| crystal | space group | system | method | remark | result | measured |
|---|---|---|---|---|---|---|
| ordered Zr₀.₅Ti₀.₅Cu₂In | P4/mmm | - | OFR2 | - | E_form -0.21 eV per atom | - |
| Tl3MoBr7 | Cm | - | r2SCAN+U+rVV10 | - | mean Bader atomic volume of thallium 30.2 Å^3; mean Bader atomic volume of molybdenum 15.1 Å^3; mean Bader atomic volume of bromine 34.2 Å^3 | - |
| SbAsTe3 | Pnma | sheet, 3 layers | r2SCAN+D3(BJ) | - | valence band maximum below the vacuum level 4.88 eV | - |
| ZnTi(BO3)2 | P21/c | interstitial H, in the growth that favours it most | r2SCAN with HSE06 band edges | further charges may be stable | energy of formation for net charge +1 with the electron chemical potential at the VBM -2.19 eV; energy of formation for net charge 0 with the electron chemical potential at the VBM 1.07 eV; energy of formation for net charge -1 with the electron chemical potential at the VBM 5.62 eV | - |
| intermetallic PtCu₂ | C2/m | at 16 GPa | DFT-HSE06 | - | theoretical energy gap 0.00 eV | - |
| Mg₄NiO₄(OH)₂ | P-3m1 | - | r2SCAN+U+rVV10 | - | unsigned quadrupole coupling constant (QCC) of H 0.319 MHz; highest pure quadrupole resonance frequency of hydrogen 0.239 MHz | - |
| intermetallic SrPd₄AlSn₂ | R-3m | - | DFT-r2SCAN | - | Fermi-level DOS including spin-orbit effects 0.42 per eV per atom | - |
| copper niobium oxide (CuNbO₃) | R-3c | (10-11) facet | DFT-r2SCAN | may be polar | γ_surf 0.99 J m-2 | - |
| C₆H₆Br₂Cl₂CuN₄ | P2₁/c | - | r2SCAN+rVV10 | - | magnetization M 0.05 μB per atom | - |
| TiNb2C3 | P-3m1 | - | DFT-PBEsol | - | logarithmically averaged phonon energy ħω_log 35.3 meV; London penetration depth λ_L in the clean limit 40 nm; superconducting coherence length in the clean limit 108 nm; relative width of the superconducting gap distribution on the Fermi surface 29 %; λ⟨ω²⟩ 1297 meV² | - |
| Cs₅P₂Br₂ | Cmce | - | r2SCAN+rVV10 | - | average Cs Bader charge 0.75 e; average P Bader charge -1.04 e; average Br Bader charge -0.83 e | - |
| intermetallic ZrTa₂Ru₂ | Cmcm | - | DFT-r2SCAN | - | electronic DOS at the Fermi energy 0.59 per eV per atom | - |
| eta-Ta₂N₃ | Pnma | - | r2SCAN with spin–orbit coupling | The undoped crystal's own electrons and holes change the coefficient by 10 μV/K or more up to 10²¹ per cm³ at 300 K, up to 10²¹ at 600 K and up to 10²¹ at 900 K, and the second set's often at heavier doping and lower temperature too. Those values hang on the overlap, and on giving electrons and holes the same relaxation time. r2SCAN can close a real gap. HSE06 gives these bands no gap | undoped Seebeck coefficient at 300 K 5 μV/K; undoped Seebeck coefficient at 600 K 11 μV/K; undoped Seebeck coefficient at 900 K 17 μV/K | - |
| LaMg9Pd2 | I41/amd | - | DFT-r2SCAN | - | ε_1 at 633 nm -13; imaginary part of the dielectric function at 633 nm 13 | - |
| magnesium manganese germanide (MgMnGe) | P4/nmm | - | DFT-PBEsol | - | unit cell dimension a 3.828 Å; unit cell dimension c 6.444 Å; mass per unit volume 5.340 g/cc; mean nearest-neighbour distance 2.556 Å | a = 3.97, c = 6.552 Å (diffraction) |
| Fe₅SiB₂ | I4/mcm | - | DFT-r2SCAN | - | rms vibrational amplitude of iron in the c direction at 298 K 0.063 Å; square root of the mean-square displacement (MSD) of Fe along an axis normal to c at 298 K 0.061 Å; rms vibrational amplitude of silicon in the c direction at 298 K 0.060 Å; square root of the mean-square displacement (MSD) of Si along an axis normal to c at 298 K 0.062 Å; rms vibrational amplitude of boron in the c direction at 298 K 0.072 Å; square root of the mean-square displacement (MSD) of B along an axis normal to c at 298 K 0.066 Å | - |
| intermetallic Zr₆RuPd | I4/mmm | - | DFT-r2SCAN | - | color coordinate L* 82; a* value 1; CIE b* 8; chroma (C*_ab) 8 | - |
| Cs₃BS₃ | R-3c | - | DFT-r2SCAN | - | magnetization M 0.00 μB per atom | - |
| BaP₄O₁₁ | P2₁/c | - | DFT-r2SCAN | - | E_form -2.46 eV per atom | - |
| BaGaAsO | P6₃mc | - | HSE06 with spin–orbit coupling | - | σ_a/τ (undoped, 900 K) 0.00043 ×10¹⁸ per Ω m s | - |
| Pm-3m ThTe(110) on F-43m GaN(110) | - | - | r2SCAN+rVV10 | this method failed a lab check: work of separation | ideal work of separation (W_sep) 1.92 J m-2 | - |
| Zn₃SeS₂ | Cc | Se-on-Zn antisite defect (Se_Zn), site at 0.02 0.41 0.01, multiplicity 4, Wyckoff letter a | DD-RSH-CAM | - | (−/2−) defect level above the top of the valence band 2.68 eV; (−/2−) defect level below the bottom of the conduction band 0.97 eV | - |
| palladium silver antimonide (Pd₄Ag₃Sb) | I4/mmm | - | DFT-r2SCAN | - | main component V_zz of the EFG tensor at Pd 4.37 ×10²¹ V/m²; asymmetry parameter η of the Pd EFG tensor 0.52; unsigned quadrupole coupling constant (QCC) of Pd 69.7 MHz; highest pure quadrupole resonance frequency of palladium 20.0 MHz; main component V_zz of the EFG tensor at Sb 4.87 ×10²¹ V/m²; asymmetry parameter η of the Sb EFG tensor 0.00 | - |
| Mg₂P₂O₇ | P2₁/c | - | r2SCAN0 | - | theoretical energy gap 8.80 eV | - |